Simulation summary

Q: What does r2SCAN give for VAg$_{3}$S$_{4}$ in P$\bar{4}$3m?
A: The volume is 27 Å³ per atom.

Q: What does SCAN give for wurtzite LiI?
A: The volume is 32 Å³ per atom.
As measured, LiI (Fm-3m) has a volume of 27.00 Å³/atom (diffraction).

Task: estimate the r²SCAN+rVV10 result for AlMgAsTe in P3m1.
Answer: volume 25 Å³ per atom

Task: estimate the PBE+D4 result for CdZn2Se3 in I-4m2.
Answer: volume 25 Å³ per atom

Q: What does PET-OMAD-S (machine-learned potential) give for chalcopyrite GaAgSe$_{2}$ in I$\bar{4}$2d?
A: The volume is 24 Å³ per atom.
In experiments on it, the volume is 24.26 Å³/atom (diffraction).

Q: What does LDA give for ordered AlAs$_{0.5}$Sb$_{0.5}$ in P$\bar{4}$m2 (+1.2% uniaxial strain along [001])?
A: The volume is 25 Å³ per atom.

Q: What does PBEsol give for CaHfB$_{2}$O$_{6}$ in R$\bar{3}$?
A: The volume is 11 Å³ per atom.

Q: What does r2SCAN give for Ga$_{2}$BaO$_{4}$ in I$\bar{4}$?
A: The volume is 17 Å³ per atom.

Task: estimate the r²SCAN+rVV10 result for PtPdI$_{4}$ in P$\bar{1}$.
Answer: volume 33 Å³ per atom

Q: What does r2SCAN give for Al$_{3}$Re$_{2}$Ge in Amm2?
A: The volume is 14 Å³ per atom.

Task: estimate the HSE06 result for Hg2Ge2O5 in C2/m.
Answer: volume 16 Å³ per atom

Q: What does r2SCAN give for Nb$_{2}$AsN in P6$_{3}$/mmc?
A: The volume is 14 Å³ per atom.